DFT results

PET-MAD, harmonic, on a structure that the potential relaxed and DFT didn't run on LaTaCuSi (Cmcm, No. 63) finished: ω_upper/ω_lower of the lowest phonon gap (MLIP, 1 if none) = 1.09, zero-point energy from a machine-learned potential = 27.9 meV atom⁻¹, vibrational entropy at 298 K from a machine-learning potential = 148.8 J/(mol K)
r2SCAN+rVV10 run on Sr3As (R-3m, No. 166) finished: distance to the convex hull = 108 meV atom⁻¹, cohesive energy (E_coh) = 2.98 eV/atom, electronic DOS g(E_F) = 0.48 per eV per atom, bare Sommerfeld coefficient = 4.56 mJ/(mol K²), density ρ = 2.94 g/cm³
PET-OMAD, anharmonic (SCPH), at 300 K, on a structure that the potential relaxed and DFT didn't run on Sc2BiSe (P63/mmc, No. 194), temperature: 300 finished: SCPH atomic volume at 300 K using a machine learning interatomic potential = 22.94 A^3/atom, S_vib (300 K, SCPH, MLIP) = 143.6 J/(mol K)
r2SCAN, harmonic, at constant volume run on Ca2RuSi2 (C2/m) finished: constant-volume heat capacity at 298 K (r2SCAN, harmonic approximation) = 113.5 J/(mol K)
r²SCAN run on Hf2CoZn (P4/mmm, No. 123) finished: distance to the convex hull = 56 meV atom⁻¹, cohesive energy (E_coh) = 5.00 eV/atom, electronic DOS g(E_F) = 0.76 per eV per atom, bare Sommerfeld coefficient = 7.16 mJ/(mol K²), density ρ = 11.86 g/cm³, formation energy with SOC = -0.277 eV/atom
r²SCAN run on Zn2SeS (R3m, No. 160) finished: heat capacity at constant volume (50 K) = 28.0 J/(mol K), heat capacity at constant volume (100 K) = 58.8 J/(mol K), heat capacity at constant volume (200 K) = 84.8 J/(mol K), heat capacity at constant volume (298 K) = 92.4 J/(mol K), heat capacity at constant volume (600 K) = 98.0 J/(mol K), heat capacity at constant volume (1000 K) = 99.2 J/(mol K)
PBEsol+DMFT run on TiWGe4 (F222, No. 22) finished: γ_el = 5.628 mJ/(mol K²)
a learned potential, harmonic, on a structure that the potential relaxed and DFT didn't run on TiGeF6 (Cc, No. 9) finished: ω_upper/ω_lower of the lowest phonon gap (MLIP, 1 if none) = 1.05, zero-point energy from a machine-learned potential = 53.5 meV atom⁻¹, vibrational entropy at 298 K from a machine-learning potential = 212.0 J/(mol K)
PBEsol+DMFT run on CaCuFeGe2 (I-4m2, No. 119), +1.2% biaxial strain parallel to (001) (remark: not the ground state) finished: γ_el = 36.265 mJ/(mol K²)
PBEsol+DMFT at 600 K with a fixed double counting run on Ti2CuSb3 (P-4m2) finished: DMFT magnetic-ion character of the band-edge states (lesser of the two edge values, 0 if there is no gap or a broad band defines it) = 0.00 %, electronic heat capacity coefficient by DMFT = 15.6 mJ/(mol K²)
r²SCAN run on YbRhO3 (Cmcm) finished: distance to the convex hull = 23 meV atom⁻¹, cohesive energy (E_coh) = 5.40 eV/atom, electronic DOS g(E_F) = 0.56 per eV per atom, bare Sommerfeld coefficient = 6.60 mJ/(mol K²), density ρ = 9.86 g/cm³, formation energy with SOC = -2.226 eV/atom
r²SCAN run on Cr2B (dichromium boride) (C2/m, No. 12) finished: distance to the convex hull = 115 meV atom⁻¹, cohesive energy (E_coh) = 4.56 eV/atom, electronic DOS g(E_F) = 0.65 per eV per atom, bare Sommerfeld coefficient = 4.59 mJ/(mol K²), density ρ = 6.81 g/cm³; vs lab value: Cr2B (Fddd): Sommerfeld coefficient = 11.1 mJ/(mol K²) (from 2 to 10 K, from the heat capacity, on a polycrystal); Cr2B (phase not stated): density = 6.5 g/cm³